Calculated properties

With r2SCAN+rVV10, we obtain for orthorhombic La3ZnO (Cmcm, no. 63) a mean Bader atomic volume of lanthanum of 26.8 Å^3, a mean Bader atomic volume of zinc of 30.4 Å^3 and a mean Bader atomic volume of oxygen of 13.1 Å^3.
Calculations on rhombohedral GdHIF (R-3m, no. 166) with r2SCAN+rVV10 yield a mean Bader atomic volume of gadolinium of 15.2 Å^3, a mean Bader atomic volume of hydrogen of 8.4 Å^3, a mean Bader atomic volume of iodine of 40.4 Å^3 and a mean Bader atomic volume of fluorine of 11.6 Å^3.
Calculations on tetragonal ZrMoSi (I4/mmm, no. 139) with optPBE-vdW (remark: doubtful: it includes the strain energy of another functional's geometry) yield a formation energy of -0.6 eV atom⁻¹.
Calculations on tetragonal ZrNb2N (P4/nmm, no. 129) with DFT (r2SCAN) yield a Zr 4d orbital occupancy per atom of 2.6, a centroid of the occupied Zr 4d PDOS (EF = 0) of -3.35 eV, a Nb 4d orbital occupancy per atom of 4.2, a centroid of the occupied Nb 4d PDOS (EF = 0) of -1.83 eV, a N 2p orbital occupancy per atom of 4.1 and a centroid of the occupied N 2p PDOS (EF = 0) of -5.23 eV.
With PET-MAD-S 1.6 (machine-learned potential), we obtain for orthorhombic Co2RhNi3Mg6 (Immm, no. 71) (+1% equibiaxial strain in (001)) (remark: without LO-TO splitting) a highest Γ-point phonon frequency of 335 cm-1.
Calculations on K2Cu4NiCoS5 (I-4m2) (double counting: fixed, bands: r2scan, kelvin: 600) with r2SCAN+DMFT at 600 K with a fixed double counting, paramagnetic yield a band gap of the paramagnetic state from DMFT of 0.0 eV, a largest PM-state long-lived site magnetic moment along one axis calculated with DMFT of 1.09 Bohr magnetons and a largest instantaneous local magnetic moment along one axis from DMFT of 1.70 Bohr magnetons.
Calculations on cubic MnRhPtCu (F-43m, no. 216) with r2SCAN with spin–orbit coupling yield a μ_orb of Cu (spins ∥ [110]) of 0.004 Bohr magnetons.
Calculations on hexagonal TiCrB4 (P6/mmm, no. 191) with DFT (r2SCAN) yield a formation energy of -0.7 eV atom⁻¹.
Calculations on triclinic Zr2ON2 (P1, no. 1) with r2SCAN shifted to the HSE06 gap yield a real part of the refractive index at 589 nm with the electric field 42° off the a axis of 2.67, a 589 nm refractive index along an indicatrix axis inclined at 32° to b of 2.69 and an index of refraction at 589 nm for light polarized 45° from the c-axis of 2.71.
With DFT (LDA), we obtain for rhombohedral MoZn2 (R-3m, no. 166) an electronic DOS in a window of about ±0.2 eV centered on the Fermi energy of 0.544 states/eV per atom and a mean Fermi velocity ⟨vF⟩ of 5.136 10⁵ m/s.
With DFT (r2SCAN), we obtain for tetragonal HfTiZn2 (P4/mmm, no. 123) a main component Vzz of the EFG tensor at Hf of 2.60 ×10²¹ V/m², an asymmetry parameter of the electric field gradient at Hf of 0.00, a magnitude of the Hf quadrupole coupling constant of 212 MHz, a highest ν_NQR(Hf) of 45.4 MHz, a main component Vzz of the EFG tensor at Ti of 2.79 ×10²¹ V/m² and an asymmetry parameter of the electric field gradient at Ti of 0.00.
Calculations on triclinic ZnIn2CrO6 (P1, no. 1) with r2SCAN+U yield a bulk modulus of 150 GPa.
Calculations on ramsdellite TiO2 (Pnma, no. 62) with DFT (r2SCAN) yield a lowest optical-branch frequency at the BZ center (negative for an imaginary mode) of 57.84 cm-1, a one-third of the trace of the high-frequency dielectric tensor of 5.729 and a mean long-wavelength refractive index of 2.393. As measured, TiO2 (phase not stated) has a refractive index of 2.9 (at 488 nm, 298 K). As measured, TiO2 (rutile, P42/mnm) has an electronic permittivity of 7.3 (square of refractive index).
Calculations on monoclinic SrSnSe2 (Cm, no. 8) with HSE06 with spin–orbit coupling yield a largest principal value of the undoped σ/τ tensor at 300 K of 1.4e-05 ×10¹⁸ per Ω m s, a largest principal value of the undoped σ/τ tensor at 600 K of 0.015 ×10¹⁸ per Ω m s, a largest principal value of the undoped σ/τ tensor at 900 K of 0.20 ×10¹⁸ per Ω m s, a σ/τ (no doping, second principal direction, T = 300 K) of 6.8e-06 ×10¹⁸ per Ω m s, a σ/τ (no doping, second principal direction, T = 600 K) of 0.0075 ×10¹⁸ per Ω m s and a σ/τ (no doping, second principal direction, T = 900 K) of 0.10 ×10¹⁸ per Ω m s.
With r2SCAN+rVV10, we obtain for tetragonal La2AuSb4 (P-4m2, no. 115) a total DOS at the Fermi energy calculated with SOC of 0.43 per eV per atom.
Calculations on hexagonal Mo4AlSiN2 (P-6m2, no. 187) with PET-MAD-S 1.6 (machine-learned potential) yield a formation energy of -0.3 eV atom⁻¹.
Calculations on Ca6Au2Sn7 (C2/m) with DFT (r2SCAN) yield a formation energy of -0.7 eV atom⁻¹.
Calculations on tetragonal Ca8SnGeP2 (I4/mmm, no. 139) with MS-PBEl yield an electronic DOS in a window of about ±0.4 eV centered on the Fermi energy of 0.368 states/eV per atom.
With DFT (PBEsol), we obtain for orthorhombic YInO3 (shear strain of +2.25% between the [001] and [010] directions) an E(ε) − E(0) of 0.908 meV per atom and a σ_shear of 1.014 GPa.
With r2SCAN+rVV10, we obtain for monoclinic Ba5YSe6 (C2/m, no. 12) a second-order elastic constant C46 of 14.3 GPa.
Calculations on Fm-3m Cu(111) on C2/m Ga4GeO8(20-1) with r2SCAN+rVV10 yield a shortest interfacial contact distance of 2.02 Å and an interface dipole of -0.60 eV.
Calculations on tetragonal Ba2SrCaAu (P4/mmm, no. 123) with DFT (r2SCAN) yield a calculated band gap with SOC of 0.00 eV.
With hybrid DFT (HSE06), we obtain for tetragonal Y4ZnGa3 (P4/mmm, no. 123) (remark: doubtful: it includes the strain energy of another functional's geometry) a formation energy of -0.6 eV atom⁻¹.
Calculations on a tellurium divacancy (VTe–VTe) in CdTe with hybrid DFT (HSE06) yield an association energy ((Va_Te–Va_Te)[+4] from Va_Te[+2] + Va_Te[+2], energy cost of separating the pair) of -1.11 eV, an association energy ((Va_Te–Va_Te)[+2] from Va_Te[0] + Va_Te[+2], energy cost of separating the pair) of 0.42 eV and an association energy ((Va_Te–Va_Te)[0] from Va_Te[0] + Va_Te[0], energy cost of separating the pair) of 0.48 eV.
With DFT (PBEsol), we obtain for orthorhombic InGa2AlP4 (Amm2, no. 38) a volume of 21 Å3/atom.
Calculations on tetragonal Hf2MoPd (P4/mmm, no. 123) with MACE-MPA-0 (machine-learned potential) yield a lowest optical-branch frequency at the BZ center (negative for an imaginary mode) of 73.58 cm-1.
Calculations on a tin(110)/tantalum phosphide (001) junction, coincidence cell 4 with r2SCAN+rVV10 yield a shortest interfacial contact distance of 2.92 Å and a contact potential across the interface of -0.319 eV.
With r2SCAN+U and HSE06, we obtain for α-VO(TeO3) (P21/c, no. 14) a static dielectric constant of 14.
Calculations on monoclinic SiPN3 (P21, no. 4) with r2SCAN+rVV10 yield a volume of 11 Å3/atom.
Calculations on monoclinic Sr2Hf3S8 (C2/m, no. 12) with DFT (r2SCAN) yield a lowest optical-branch frequency at the BZ center (negative for an imaginary mode) of 60.72 cm-1, a one-third of the trace of the high-frequency dielectric tensor of 5.628 and a mean long-wavelength refractive index of 2.372.
Calculations on cubic Fr2TcCl6 (Fm-3m, no. 225) with r2SCAN+rVV10 yield a VB1–VB2 splitting in the spin channel of the VBM of 0.00 eV.
Calculations on lithium niobate-type MgTiO3 (uniaxial [1-100] strain of +2.25%) with DFT (PBEsol) yield a volume of 10 Å3/atom. In the lab, unstrained MgTiO3 (R-3) shows a volume of 10.25 Å³/atom (diffraction).